Computed values

[DFT (r2SCAN)] Mn2NbSn (space group Fm-3m), (210) surface: surface energy = 1.50 J/m²
[DFT (r2SCAN)] BaAl2TeO6 (space group C2/c): effective mass of electrons = 5.20 m_e
[DFT (r2SCAN)] body-centered cubic Na: mean atomic volume = 37.7 Å3/atom; vs observed: volume = 39.49 Å³/atom (293 K, diffraction)
[rev-vdW-DF2] C4H8N3O4As (space group P1, triclinic) (remark: doubtful): mh* (harmonic average over directions) = 4.989 m_e
[DFT (r2SCAN)] Sn3RuLa4 (space group Pmm2, orthorhombic): per-atom electron population of the occupied La(5d) states = 2.1, normalized first moment of the occupied La 5d projected density of states about EF = -1.75 eV, per-atom electron population of the occupied La(4f) states = 0.2, normalized first moment of the occupied La 4f projected density of states about EF = -1.51 eV, per-atom electron population of the occupied Ru(4d) states = 7.4, normalized first moment of the occupied Ru 4d projected density of states about EF = -2.02 eV
[r²SCAN+rVV10 with HSE06 band edges] C8H4F3N (space group P2_1/c, monoclinic), v_F, on the 4e position, fractional coordinates 0.2, 0.61, 0.25 (remark: further charges may be stable): E_ZPL (electron capture, initial charge +1) = 3.43 eV, relaxation energy for electron capture in charge state +1 = 0.28 eV, average phonon energy for electron capture in charge state +1 = 115 meV, configuration-coordinate crossing-point barrier for electron capture by the +1 charge state = 8.82 eV, Eem (radiative e⁻ capture, initial charge +1) = 3.15 eV, spectral width of the emission at T = 300 K (e⁻ capture, initial q = +1) = 0.43 eV
[r²SCAN+rVV10] NbGa3 (101) [I4/mmm]/AlSb (110) [F-43m] interface (remark: this method failed a lab check: work of separation): work of interfacial separation = 1.68 J/m²
[DFT (r2SCAN)] Zn3Pd2RhZr3 (space group P-62m, hexagonal): per-atom electron population of the occupied Zn(3d) states = 9.9, normalized first moment of the occupied Zn 3d projected density of states about EF = -7.25 eV
[DFT (r2SCAN)] AlPdY (space group Pnma, orthorhombic): ρ = 6.21 g cm⁻³, energy relative to the most stable decomposition products = -48 meV atom⁻¹, cohesive energy of the solid = 4.85 eV atom⁻¹, electronic density of states at the Fermi level N(EF) = 0.44 per eV per atom
[DFT (r2SCAN)] Ru3Mn (space group P6_3/mmc, hexagonal): calculated electronic band gap = 0.00 eV
[hybrid DFT (HSE06)] MgB2C2 (space group Pmmn, orthorhombic): calculated minimum direct energy gap = 1.19 eV
[r²SCAN+rVV10] InAc2CaN (space group P4/mmm, tetragonal): minimum calcium–nitrogen bond distance d_min = 2.49 angstrom, minimum actinium–nitrogen bond distance d_min = 2.67 angstrom, minimum actinium–indium bond distance d_min = 3.65 angstrom
[PET-MAD-S 1.6 (machine-learned potential)] full-Heusler GaRu2V, neutral vanadium antisite on the Ga site, 32-atom supercell, referenced to the pure elements: defect formation energy = 0.85 eV
[r²SCAN+rVV10] AuCu2Tl2Br6 (space group P-1, triclinic): minimum copper–bromine bond distance d_min = 2.33 angstrom, minimum gold–bromine bond distance d_min = 2.56 angstrom, minimum thallium–gold bond distance d_min = 3.33 angstrom
[r²SCAN+rVV10] GaAc4N5 (space group Cmc2_1, orthorhombic): ρ = 9.11 g cm⁻³, energy relative to the most stable decomposition products = 63 meV atom⁻¹, cohesive energy of the solid = 5.45 eV atom⁻¹
[r²SCAN+rVV10] ordered BeGeSb1.5P0.5 (space group C2, monoclinic): calculated electronic band gap = 0.23 eV
[DFT (r2SCAN)] sapphire (Al2O3), v_O-Ga_Al associate: metastable (2+/+) charge transition level above the VBM = 2.35 eV, metastable (+/0) charge transition level above the VBM = 2.42 eV
[DFT (r2SCAN)] crystalline Ti3HfN4/a-HfSiO4 interface, with 7 O/nm² at the interface (remark: a learned potential made the glass): work function Φ of the detached electrode = 5.273 eV
[DFT (PBEsol)] Ir4YLa (space group F-43m, cubic): Hill shear modulus = 80.95 GPa, polycrystalline Young's modulus (Hill) = 214.6 GPa, elastic constant C11 = 288.0 GPa, elastic constant C12 = 163.0 GPa, elastic constant C44 = 96.26 GPa, orientationally averaged unscreened plasma frequency = 2.182 eV
[DFT (r2SCAN)] Ga6CuIrBa2 (space group R-3m, rhombohedral) (remark: metallic, and in good metals electrons carry most of the heat): bulk/shear modulus ratio = 2.28, speed of longitudinal sound waves = 3.97 km/s, transverse elastic wave velocity vt = 2.09 km/s, average acoustic velocity = 2.34 km/s, ΘD = 248 K, minimum lattice thermal conductivity = 0.58 W m-1 K-1
[DFT (r2SCAN)] AlAgPdTi (space group F-43m, cubic): free-carrier plasma frequency = 3.37 eV, Fermi velocity vF (rms) = 3.77 ×10⁵ m/s, figure of merit ρ0λ = 16.8 ×10⁻¹⁶ Ω m²
[DFT (r2SCAN)] Zr3Pt2C2 (space group R-3m): bulk elastic modulus = 187 GPa
[r²SCAN shifted to the HSE06 gap] PuGaSrO5 (space group C2/c, monoclinic): real part of the refractive index for E ∥ b at 589 nm = 2.01, refractive index at 589 nm in a direction 12° from the a axis = 2.03, n (λ = 589 nm, E at 11° to c) = 2.13
[DFT (r2SCAN)] Ir2Y6O (space group P2_1/c, monoclinic): Y 4d PDOS at EF (states/eV/Y atom) = 0.87, Ir 5d PDOS at EF (states/eV/Ir atom) = 0.26, O 2p PDOS at EF (states/eV/O atom) = 0.041